Rb3La2YO6 (space group C2/m) / DFT (r2SCAN) / cell volume per atom 18.9 Å^3/atom
Mo₂NbTi₂ (space group R3̄m, no. 166) / DFT (r2SCAN) / cell volume per atom 16.5 Å^3/atom
AlSCl (space group R3m, no. 160), under uniaxial strain of +0.8% in the [112̄0] direction / r2SCAN+D3(BJ) / cell volume per atom 23.0 Å^3/atom
Au₂Ce₂O₂TeS (space group Imma, no. 74) / SOGGA / cell volume per atom 18.7 Å^3/atom
Cu₃Cs₃As₂ (space group R3̄m, no. 166) / TM / cell volume per atom 28.6 Å^3/atom
Sr3MgIn2 (space group P4/mmm) / DFT (r2SCAN) / cell volume per atom 34.5 Å^3/atom
Co₂NpGe₂ (space group I4/mmm, no. 139) / DFT (r2SCAN) / cell volume per atom 15.8 Å^3/atom
Fe2CoGa (space group F-43m) / DFT (PBEsol) / cell volume per atom 11.2 Å^3/atom; vs measured: Fe2CoGa (Fm-3m): volume = 11.99 Å³/atom (diffraction)
VScB₃ (space group Cmcm, no. 63) / DFT (r2SCAN) / cell volume per atom 10.4 Å^3/atom
Zn₂MoHf₃ (space group Fd3̄m, no. 227) / DFT (r2SCAN) / cell volume per atom 18.3 Å^3/atom
Mn₇Y₈LuO₂₄ (space group P1̄, no. 2) / r2SCAN+U / cell volume per atom 11.6 Å^3/atom
Sr₃GeN (space group Pm3̄m, no. 221) / r2SCAN+rVV10 / cell volume per atom 27.0 Å^3/atom
KAgBr4 (space group C2/c) / r2SCAN+rVV10 / cell volume per atom 30.7 Å^3/atom
Mn2Fe2Co (space group R3m) / DFT (r2SCAN) / cell volume per atom 12.7 Å^3/atom
Bi₂SnZn (space group I4̄2d, no. 122), under uniaxial strain of +1.5% in the [001] direction / DFT-LDA / cell volume per atom 32.9 Å^3/atom
Ru₄Ti₃ (space group I4/mmm, no. 139) / BEEF-vdW / cell volume per atom 14.9 Å^3/atom